{"compound": "CdNpMoO6", "space_group": "P42nm", "method": "HSE", "theoretical band gap [eV]": 2.1}
{"compound": "Co2PtNi2Al5", "system": "(101) film, about 8 Å thick (on the ordered crystal's own axes), with Si for the outermost Al", "method": "HSEsol", "theoretical band gap [eV]": 0.0}
{"compound": "zircon-type HfSiO₄", "system": "+1.5% shear strain between [110] and [001]", "observed": "unstrained HfSiO4 (amorphous): band gap = 6.0 eV", "method": "RS-DDH", "theoretical band gap [eV]": 8.0}
{"compound": "HfZn₂Cl₈", "space_group": "No. 12", "method": "HSE", "theoretical band gap [eV]": 4.8}
{"compound": "HgAu₂SiS₃Te", "space_group": "No. 8", "method": "GGA-PBEsol", "theoretical band gap [eV]": 0.0}
{"compound": "Mo₁₀MgAg₆O₃₃", "space_group": "No. 1", "method": "r2SCAN+U", "theoretical band gap [eV]": 1.2}
{"compound": "HfTaMn2", "space_group": "P4/mmm", "system": "(110) surface, 4.3 Å film", "method": "GGA-PBEsol", "theoretical band gap [eV]": 0.0}
{"compound": "Rb2PdO2", "space_group": "Immm", "method": "DFT-LDA", "theoretical band gap [eV]": 1.1}
{"compound": "Cd₃SSeTe", "space_group": "No. 44", "method": "revTPSS", "theoretical band gap [eV]": 0.7}
{"compound": "SnCd₃Pb₂Se₆", "space_group": "No. 156", "method": "MS-PBEl", "remark": "doubtful: the gap is so narrow that the bands may be crossed or inverted", "theoretical band gap [eV]": 0.0}
{"compound": "rocksalt PbSe", "space_group": "No. 225", "system": "+2.4% biaxial strain in the (110) plane, other dimensions held", "observed": "unstrained PbSe (Fm-3m): band gap = 0.26 eV (295 K, optical absorption edge)", "method": "HSE12", "theoretical band gap [eV]": 1.0}
{"compound": "Hg2TeSe", "space_group": "Pmn21", "method": "DFT-LDA", "remark": "doubtful: it relaxed to a cell whose proportions differ from the given one's by over 8%", "theoretical band gap [eV]": 0.0}